1. Mg6ZnVO8 in P4/mmm: r²SCAN+U max. atomic-sphere spin moment m_s 2.19 μ_B
2. zinc telluride(100) surface in #59, 8.6 Å film: HSE06 calculated lowest direct bandgap 2.654 eV; vs experiment: bulk ZnTe (cubic, F-43m): band gap = 2.26 eV (300 K)
3. HfSn₄S₉Se in #8, two-dimensional (2D) nanosheet, 2 layers: HSEsol calculated band gap 1.35 eV
4. Nb₃Mo₃AlSn in #146: r²SCAN volume 16.9 Å3/atom
5. Sc3ZrIr4 in R-3m: r²SCAN enthalpy of formation -1.06 eV/atom
6. Ni₆AlAs in #123: r²SCAN plasma frequency 1.92 eV, v_F,rms 1.58 ×10⁵ m/s, ρ_0λ product 26.4 ×10⁻¹⁶ Ω m², minimum plasma energy ħω_p 1.49 eV, Drude plasma energy (maximum over directions) 2.10 eV, ρ × λ (best axis) 22.6 ×10⁻¹⁶ Ω m²
7. BaVNiP2 in I-4m2, -0.8% biaxial strain in the (110) plane: SevenNet-0 (machine-learned potential) ΔE vs. the undeformed cell 1.130 meV per atom, average in-plane normal stress (+ tensile, − compressive) -1.194 GPa
8. FePd3 in I4/mmm: r²SCAN net magnetization 1.04 μB/atom; vs experiment: FePd3 (Cu3Au type, Pm-3m): saturation moment per atom = 1.1 μB (atomically ordered, low temperature)
9. BaZn₃Sn₄O₁₂ in #204: r²SCAN (remark: without LO-TO splitting) ω_max(Γ) 674 cm-1
10. Ba2Zn2Bi2O in P63/mmc: r²SCAN+rVV10 barium phonon band centre 88 cm-1, zinc phonon band centre 141 cm-1, bismuth phonon band centre 79 cm-1, oxygen phonon band centre 316 cm-1
11. HfRuAl₅ in #123: r²SCAN elastic shear modulus 76.1 GPa, E 190 GPa, transverse contraction ratio 0.25, calculated density 5.89 g/cm^3, bulk modulus under hydrostatic loading 124 GPa, universal anisotropy 0.14
12. Cd₂Zn₄S₃Te₃ in #156, neutral Te vacancy (VTe) (site 3 of 3), 48-atom cell: HSE06 calculated widest gap in the density of states around E_F 0.881 eV, calculated HOMO-LUMO gap 0.881 eV
13. Zn₂MoO₄(TeO₃) in #4, Mo-on-Te antisite (MoTe): r²SCAN with HSE06 band edges unpaired-spin count for q = +2 0.00, unpaired-spin count for q = +1 1, unpaired-spin count for q = 0 2
14. AgCd₃PS₆ in #9: r²SCAN calculated band gap 1.90 eV
15. matlockite (PbFCl): r²SCAN+SOC volume 20.4 Å3/atom; vs experiment: volume = 20.32 Å³/atom (diffraction)
16. SrNiCuSi₂ in #119: r²SCAN stiffness matrix element C11 187 GPa, stiffness matrix element C12 48.2 GPa, stiffness matrix element C13 64.3 GPa, stiffness matrix element C33 124 GPa, stiffness matrix element C44 65.9 GPa, stiffness matrix element C66 47.1 GPa
17. BaRu₂C₂ in #70: r²SCAN per-atom electron population of the occupied Ba(5p) states 5.9, band center ε_5p − E_F of occupied Ba states -13.33 eV, per-atom electron population of the occupied Ru(4d) states 7.2, band center ε_4d − E_F of occupied Ru states -3.24 eV, per-atom electron population of the occupied C(2p) states 3.2, band center ε_2p − E_F of occupied C states -4.56 eV
18. Ag4SiSe4 in Cm: r²SCAN bulk modulus B_0 44 GPa
19. C₈H₁₆HgN₆S₂ in #15: r²SCAN+rVV10 shifted to the HSE06 gap zero-frequency electronic refractive index 1.73, optical permittivity ε_opt 2.99, refractive index at 589 nm 1.77, zero-frequency electronic birefringence Δn(0) 0.182, Δn at 589 nm 0.191, V-number 28
20. Fe₂AlB₂ in #65, spins parallel: LDA net magnetization 0.42 μB/atom; vs experiment: Fe2AlB2 (Cmmm): saturation moment per atom = 0.48 μB (2 K, saturation magnetisation)
21. HoCdRhO₄ in #74: r²SCAN Pugh's ductility index (B/G) 3.88, P-wave velocity V_P 4.85 km/s, transverse acoustic velocity 2.13 km/s, average speed of sound 2.40 km/s, θ_D 301 K, κ_L,min 0.90 W m⁻¹ K⁻¹
22. MnFe₂Pd₅ in #55: r²SCAN Mn 3d PDOS at E_F (states/eV/Mn atom) 0.13, Fe 3d PDOS at E_F (states/eV/Fe atom) 0.80, Pd 4d PDOS at E_F (states/eV/Pd atom) 0.14
23. hexagonal Nb₅N₆(101̄0) on top of cubic silicon(100): r²SCAN+rVV10 (remark: this method failed a lab check: work of separation) W_sep 2.92 J m⁻²
24. Ba₂WO₃F₄ in #9, F-on-O antisite (FO), site 4a at 0.06 0.41 0.18: HSE06 transition level ε(1+/0) measured from the VBM 3.73 eV, donor ionization energy (1+/0) 1.56 eV, acceptor ionization energy (0/1−) 5.23 eV, transition level ε(0/1−) measured down from the CBM 0.06 eV